Calculated properties

crystal & space group & system & lab value & method & remark & highest Γ-point phonon frequency [cm-1] \\
\hline
LiAlTe2 (lithium aluminum telluride) & I-42d & lattice fixed to that of LiGaTe2 & - & DFT (PBEsol) & without LO-TO splitting & 339 \\
Bi2Ba & P2_1/m & - & - & DFT (PBEsol) & without LO-TO splitting & 111 \\
B1 strontium oxide & - & -0.5% strain applied along the [110] axis & unstrained SrO (Fm-3m): highest zone-centre phonon = 224.2 cm⁻¹ (TO mode) & DFT (PBEsol) & without LO-TO splitting & 209 \\
Ga4NP2As & Cm & - & - & r2SCAN meta-GGA & without LO-TO splitting & 568 \\
GaIn3P3As & Amm2 & (001)-plane biaxial strain: +1% & - & HSE06 hybrid DFT & without LO-TO splitting & 336 \\
SrIrZn2 & R3m & -3% biaxial strain in the (0001) plane & - & SevenNet-l3i5 (machine-learned potential) & without LO-TO splitting & 236 \\
Zn2Mo2C & P6_3/mmc & - & - & PET-OMAD-S (machine-learned potential) & without LO-TO splitting & 679 \\
AlZnTa2 & Amm2 & - & - & DFT (PBEsol) & without LO-TO splitting & 383 \\
Sn2InPd9 & P4/mmm & - & - & PET-OMat-S (machine-learned potential) & without LO-TO splitting & 188 \\
wurtzite gallium antimonide & - & - & GaSb (zinc blende, F-43m): highest zone-centre phonon = 225.6 cm⁻¹ (Raman scattering) & DFT (PBEsol) & without LO-TO splitting & 221 \\
beta-zirconium monosilicide & Cmcm & - & - & PET-OMat-S (machine-learned potential) & without LO-TO splitting & 385 \\
CdI2-type manganese(II) iodide & - & - & - & r2SCAN+U+rVV10 & without LO-TO splitting & 185 \\
Ta2SrBa3O9 & P6_3/mmc & - & - & r2SCAN meta-GGA & has imaginary modes; without LO-TO splitting & 851 \\
C12H10Cl2CdN2O4 & P-1 & - & - & SevenNet-0+D3(BJ) (machine-learned potential) & without LO-TO splitting & 3220 \\
K2TiCl2I4 & C2/m & on the lattice of K2HfCl2I4 & - & PBE0 & without LO-TO splitting & 362 \\
KOsF6 (potassium hexafluoroosmate(V)) & R-3 & - & - & r2SCAN meta-GGA & without LO-TO splitting & 679 \\
Pt4AlGa3Ge4 & P-43m & +2% uniaxial strain along [001], other dimensions held & - & CHGNet 0.3.0 (machine-learned potential) & without LO-TO splitting & 189 \\
3R graphite (carbon) & - & (0001)-plane biaxial strain: -0.8% & unstrained C (diamond, Fd-3m): highest zone-centre phonon = 1332 cm⁻¹ (single crystal, Raman) & r2SCAN+rVV10 & without LO-TO splitting & 1638 \\
InZnZr2 & Pmmm & - & - & HSE06 hybrid DFT & without LO-TO splitting & 208 \\
WNa3KO5 & C2/m & - & - & r2SCAN meta-GGA & without LO-TO splitting & 845 \\
K2I3BrF2 & I4mm & - & - & PET-MAD-S 1.6 (machine-learned potential) & without LO-TO splitting & 287 \\
Sr3Ta2MoO9 & P-3m1 & - & - & r2SCAN+U & has imaginary modes; without LO-TO splitting & 800 \\
baddeleyite titanium dioxide & - & - & TiO2 (rutile, P42/mnm): highest zone-centre phonon = 24.78 THz (B2g mode, Raman scattering) & r2SCAN meta-GGA & without LO-TO splitting & 795 \\
AuKS3 & C2/c & - & - & HSEsol & without LO-TO splitting & 465 \\
VCoO3 & P-1 & - & - & r2SCAN+U & without LO-TO splitting & 702 \\
PdBiTe & P2_13 & - & - & r2SCAN+rVV10 & without LO-TO splitting & 162 \\
orthorhombic silver gallium sulfide & - & - & AgGaS2 (I-42d): highest zone-centre phonon = 368 cm⁻¹ (a transverse E mode) & r2SCAN meta-GGA & without LO-TO splitting & 373 \\
BiMg2SbO6 & R-3 & - & - & MACE-MPA-0 (machine-learned potential) & without LO-TO splitting & 690 \\
Ca4PI5 & C2/m & - & - & DFT (PBEsol) & without LO-TO splitting & 265 \\
ZnBa2SeO6 & Fm-3m & (001)-plane biaxial strain: +1.2% & - & vdW-DF3-opt1 & without LO-TO splitting & 590 \\
Hg5SeTe4 & I-4 & - & - & PET-OMAD-S (machine-learned potential) & without LO-TO splitting & 157 \\
LaSrNO & R3m & - & - & PET-OMat-S (machine-learned potential) & without LO-TO splitting & 451 \\